DFT results

formula & space group & case & method & result & experiment \\
\hline
Rh$_{2}$ScSb & Fm$\bar{3}$m, no. 225 & - & r2SCAN & mean Bader basin volume V$_{Bader}$ of Sc 9.9 Å³; mean Bader basin volume V$_{Bader}$ of Rh 18.6 Å³; mean Bader basin volume V$_{Bader}$ of Sb 19.0 Å³ & - \\
Pd$_{3}$NiNa$_{4}$O$_{8}$ & C2/m, no. 12 & - & HSE06 & maximum absolute site-projected moment within Ni spheres 1.71 Bohr magnetons & - \\
Hf2ZrSeTe5 & P3m1 & - & r2SCAN+D3(BJ) & formation enthalpy -1.10 eV atom⁻¹ & - \\
SnAs$_{2}$Te$_{4}$ & Cmcm, no. 63 & - & r2SCAN+rVV10 & DOS at the Fermi level 0.024 per eV per atom & - \\
I41md NbAs(001) on P42/nmc ZrO2(001) & - & - & r2SCAN+rVV10 & shortest nearest-neighbor distance across the interface 2.06 Å & - \\
Pt$_{5}$RhMo$_{2}$ & Amm2, no. 38 & - & r2SCAN & mean Bader basin volume V$_{Bader}$ of Mo 12.2 Å³; mean Bader basin volume V$_{Bader}$ of Rh 14.4 Å³; mean Bader basin volume V$_{Bader}$ of Pt 16.3 Å³ & - \\
Ir$_{2}$MgCa$_{2}$ & Immm, no. 71 & - & r2SCAN & ⟨ε$_{2}$^inter⟩ (800–2500 nm) 16 & - \\
TlLi$_{3}$ & Fm$\bar{3}$m, no. 225 & at 4.5 GPa & PBEsol & softest optical mode frequency at q = 0 (negative if unstable) 228.8 cm-1 & - \\
Zn2P3Cl & C2/c & - & r2SCAN & m$_{e}$* (11° from [10$\bar{1}$]) 0.30 m_0; m$_{e}$* (12° from [101]) 0.36 m_0; effective mass of electrons along the crystallographic b axis 1.1 m_0 & - \\
Ni$_{2}$UGe$_{2}$ & I4/mmm, no. 139 & - & r2SCAN+rVV10 & formation enthalpy -0.52 eV atom⁻¹ & - \\
Ga$_{3}$Te$_{2}$Se & Cmcm, no. 63 & temperature: 900, bands: hse06, carriers: electrons, doping: 19 & perturbation theory (r2SCAN) & high-frequency dielectric constant used as input to AMSET 7.9 & - \\
PNO$_{2}$Br$_{6}$ & C2/m, no. 12 & - & rVV10 & softest optical mode frequency at q = 0 (negative if unstable) -496.8 cm-1 & - \\
Bi$_{2}$OSe$_{2}$ & Ibam, no. 72 & - & r2SCAN & crystal density 8.12 g/cm3 & - \\
C$_{8}$H$_{10}$K$_{4}$O$_{13}$ & C2, no. 5 & (001) face, H-terminated, with KO$_{2}$ beneath & r2SCAN+rVV10 & surface energy per unit area 0.29 J m⁻² & - \\
lead monosulfide (PbS) & Cmcm, no. 63 & - & r2SCAN+rVV10 & V/N 25.8 Å3/atom & PbS (Fm-3m): volume = 26.15 Å³/atom (diffraction) \\
AgLaSrS$_{3}$ & Pnma, no. 62 & - & r2SCAN & V/N 24.0 Å3/atom & - \\